{"compound": "YAu2", "space_group": "I4/mmm", "method": "PET-OMAD-S (machine-learned potential)", "mean atomic volume [Å^3/atom]": 20.1}
{"compound": "tetragonal zirconium(II) hydride", "system": "-1.2% uniaxial strain parallel to [100]", "method": "DFT-PBEsol", "mean atomic volume [Å^3/atom]": 8.9, "experiment": "unstrained ZrH2 (I4/mmm): volume 9.25 Å³/atom (diffraction)"}
{"compound": "hexagonal CaZnPCl", "space_group": "P6₃mc", "method": "DFT-HSE06", "mean atomic volume [Å^3/atom]": 23.0}
{"compound": "tetragonal AlMoSCl₄", "space_group": "P4/n", "method": "r²SCAN+U+rVV10", "mean atomic volume [Å^3/atom]": 22.2}
{"compound": "tetragonal ordered Sn₀.₅Si₀.₅O₂", "space_group": "I4̄", "method": "PET-OMAD-S (machine-learned potential)", "mean atomic volume [Å^3/atom]": 17.8}
{"compound": "hexagonal Rb₂LiSb", "space_group": "P6₃/mmc", "method": "DFT-r2SCAN", "mean atomic volume [Å^3/atom]": 38.2}
{"compound": "trigonal ordered Ge₀.₂₅Si₀.₇₅", "space_group": "P3m1", "method": "GFN1-xTB (tight binding)", "mean atomic volume [Å^3/atom]": 22.6}
{"compound": "tetragonal KCdAs", "space_group": "P4/nmm", "method": "DFT-r2SCAN", "mean atomic volume [Å^3/atom]": 27.6}
{"compound": "gamma′-Ni3Al", "space_group": "Pm-3m", "method": "DFT-PBEsol", "mean atomic volume [Å^3/atom]": 10.9}
{"compound": "BaSiN2", "space_group": "I-42d", "method": "DFT-r2SCAN", "mean atomic volume [Å^3/atom]": 14.4, "experiment": "BaSiN2 (Cmce): volume 15.09 Å³/atom (150 K, diffraction)"}
{"compound": "Ba3SiO", "space_group": "R-3", "method": "DFT-HSE06", "mean atomic volume [Å^3/atom]": 33.8}
{"compound": "Zr3Sn", "space_group": "Pm-3m", "method": "DFT-r2SCAN", "mean atomic volume [Å^3/atom]": 22.3, "experiment": "Zr3Sn (Pm-3n): volume 22.31 Å³/atom (diffraction)"}
{"compound": "orthorhombic CsSnIBr₂", "space_group": "Pmc2₁", "method": "DFT-r2SCAN", "mean atomic volume [Å^3/atom]": 42.4}
{"compound": "orthorhombic K₂LiNbO₄", "space_group": "Amm2", "method": "DFT-r2SCAN", "mean atomic volume [Å^3/atom]": 15.4}
{"compound": "monoclinic As₃P", "space_group": "Cm", "method": "PBE+D3(BJ)", "mean atomic volume [Å^3/atom]": 20.7}
{"compound": "cubic Gd₄Ir₃", "space_group": "I4̄3d", "method": "DFT-PBE", "mean atomic volume [Å^3/atom]": 23.2}